{"compound": "chalcopyrite ZnSnP2", "space_group": "I-42d", "experiment": "bulk modulus 69.4 GPa (chalcopyrite, 298 K)", "method": "PET-OMAD-S (machine-learned potential)", "B0 [GPa]": 70}
{"compound": "PtAlCu2", "space_group": "I-4m2", "method": "DFT (PBEsol)", "minimum optical phonon frequency ω_min at the Γ point (imaginary modes negative) [cm⁻¹]": 111.7, "phonon contribution to the basal-plane electrical resistivity at 300 K [uOhm cm]": 8.294, "phonon-limited electrical resistivity ρc at 300 K [uOhm cm]": 4.808, "electron-phonon coupling parameter": 0.270, "mean free path le of conduction electrons at 300 K [nm]": 15.42}
{"compound": "TiTc", "space_group": "Pm-3m", "experiment": "volume 15.04 Å³/atom (diffraction)", "method": "DFT (PBEsol)", "cell volume per atom [A^3/atom]": 14.4}
{"compound": "ZnGa2AsP2H3Se", "space_group": "P21", "method": "hybrid DFT (HSE06)", "computed minimum vertical gap between the valence and conduction bands [eV]": 2.72, "density [g/cm3]": 3.79, "decomposition energy (negative if stable) [meV atom⁻¹]": 57}
{"compound": "La2PBr2", "space_group": "P-3m1", "method": "r2SCAN+rVV10", "net magnetic moment μ [μB per atom]": 0.00}
{"compound": "La2SbI2", "space_group": "R-3m", "method": "r2SCAN+rVV10", "cell volume per atom [A^3/atom]": 39.1}
{"compound": "CuCdMnSe6", "space_group": "Pc", "method": "DFT (r2SCAN)", "maximum on-site magnetic moment [Bohr magnetons]": 3.83, "magnetic polarization J [T]": 0.00, "FM stabilisation energy against the most favourable competing order [meV per magnetic atom]": -4}
{"compound": "LiGa3", "space_group": "Pm-3m", "method": "DFT (r2SCAN)", "plasma energy ħω_p (r2SCAN) [eV]": 10.17, "r2SCAN resistivity of a square wire of width 8 nm at 300 K [uOhm cm]": 15.7, "phonon contribution to the resistivity at 77 K (Ziman formula, r2SCAN meta-GGA) [uOhm cm]": 1.34, "r2SCAN phonon-limited TCR at 300 K [% per K]": 0.35, "Drude relaxation time at 300 K (r2SCAN) [fs]": 6.5, "ρ_max/ρ_min over crystal directions in r2SCAN": 1}
{"compound": "NiSi2", "space_group": "Fm-3m", "system": "at a pressure of 6 GPa", "experiment": "NiSi2 (Fm-3m) at ambient pressure: plasma energy 4.6 eV", "method": "DFT (r2SCAN)", "mean density of states in a window of roughly ±0.2 eV centred on EF [states/eV per atom]": 0.261, "average Fermi velocity [10⁵ m/s]": 6.503, "ħω_p (directional average) [eV]": 5.331, "(ρλ)_avg over directions [10⁻¹⁶ Ω m²]": 13.88}
{"compound": "B2 YAg", "system": "in the unit cell of YIn", "method": "r2SCAN+rVV10", "mean density of states in a window of roughly ±0.2 eV centred on EF [states/eV per atom]": 0.648, "average Fermi velocity [10⁵ m/s]": 5.675}
{"compound": "Cs2GeI2Br4", "space_group": "P4/mmm", "method": "HSEsol", "net magnetic moment μ [μB per atom]": 0.00}
{"compound": "LaBiCu2S4", "space_group": "P2_1", "method": "DFT (r2SCAN)", "net magnetic moment μ [μB per atom]": 0.00}
{"compound": "calcite-type MgCO3", "experiment": "thermal conductivity 5.83 W/(m K) (magnesite, polycrystal, 298 K), thermal conductivity 5.82 W/(m K) (magnesite, 298 K, natural), thermal conductivity 5.83 W/(m K) (magnesite)", "method": "DFT (PBEsol)", "minimum optical phonon frequency ω_min at the Γ point (imaginary modes negative) [cm⁻¹]": 213.2, "mean phonon thermal conductivity κph at a temperature of 300 K [W/mK]": 15.83, "κL (⊥ c, 300 K) [W/mK]": 15.94, "c-axis lattice thermal conductivity at 300 K [W/mK]": 15.61, "average κL at 300 K (isotopically pure) [W/mK]": 16.17}
{"compound": "Li2ScGaO4", "space_group": "I-4m2", "method": "hybrid DFT (HSE06)", "computed energy gap [eV]": 5.54}
{"compound": "hcp Sn", "space_group": "P6_3/mmc", "method": "GFN1-xTB (tight binding)", "relative energy ΔE (β-Sn structure = 0) [meV atom⁻¹]": -547.5}
{"compound": "zinc-blende CdTe", "space_group": "F-43m", "system": "-3% uniaxial strain along [001]", "experiment": "unstrained CdTe (zincblende, F-43m): electron mass 0.11 m_e (300 K)", "method": "DFT (PBEsol)", "conduction-band effective mass [m_e]": 0.05}
{"compound": "Hf3Os3Be2Si", "space_group": "P-62m", "method": "DFT (r2SCAN)", "density [g/cm3]": 14.49, "decomposition energy (negative if stable) [meV atom⁻¹]": 70, "cohesion energy [eV atom⁻¹]": 6.87, "electronic density of states at the Fermi level N(EF) [per eV per atom]": 0.38}
{"compound": "LaIrSi3", "space_group": "I4mm", "method": "DFT (r2SCAN)", "ρph(300 K) along the best-conducting direction (r2SCAN) [uOhm cm]": 25.40, "ρ_max/ρ_min over crystal directions in r2SCAN": 1.1, "phonon contribution to the resistivity at 77 K (Ziman formula, r2SCAN meta-GGA) [uOhm cm]": 3.20, "temperature coefficient of the phonon-limited resistivity at 300 K [% per K]": 0.39, "Drude relaxation time at 300 K (r2SCAN) [fs]": 10.9, "plasma energy ħω_p (r2SCAN) [eV]": 4.07}
{"compound": "Cs2Re2Se5", "space_group": "R-3c", "method": "r2SCAN+rVV10", "formation energy [eV atom⁻¹]": -0.83}
{"compound": "NdPtSb", "space_group": "P6_3mc", "method": "r2SCAN+rVV10", "remark": "4f moments left out", "net magnetic moment μ [μB per atom]": 0.00}
{"compound": "PaBiSb", "space_group": "P4/nmm", "method": "r2SCAN+rVV10", "cell volume per atom [A^3/atom]": 28.1}
{"compound": "KZnAs", "space_group": "P63/mmc", "method": "r2SCAN+rVV10", "minimum optical phonon frequency at q = 0 [cm⁻¹]": 51, "highest Γ-point phonon frequency including LO–TO splitting [cm⁻¹]": 272}
{"compound": "KTl2", "space_group": "Fd-3m", "method": "DFT (r2SCAN)", "minimum plasma frequency over polarization directions [eV]": 5.63, "solar absorptance of a flat surface [%]": 15, "plasmonic figure of merit −ε′/ε″ at 800 nm": 2.57, "reflectance R at λ = 800 nm [%]": 87, "visible light transmittance of a film 10 nm thick [%]": 55, "variation of reflectance R with polarisation at 800 nm [points]": 0}
{"compound": "AcCl3", "space_group": "P6_3/m", "method": "hybrid DFT (HSE06)", "computed minimum vertical gap between the valence and conduction bands [eV]": 6.37}